Compound	Method	Energy of Mn²⁺'s emission [eV]
cubic perovskite cesium calcium fluoride	a hybrid's calculation of manganese's light (HSE06 ΔSCF on r2SCAN+U's structure, scaled to measurement)	2.279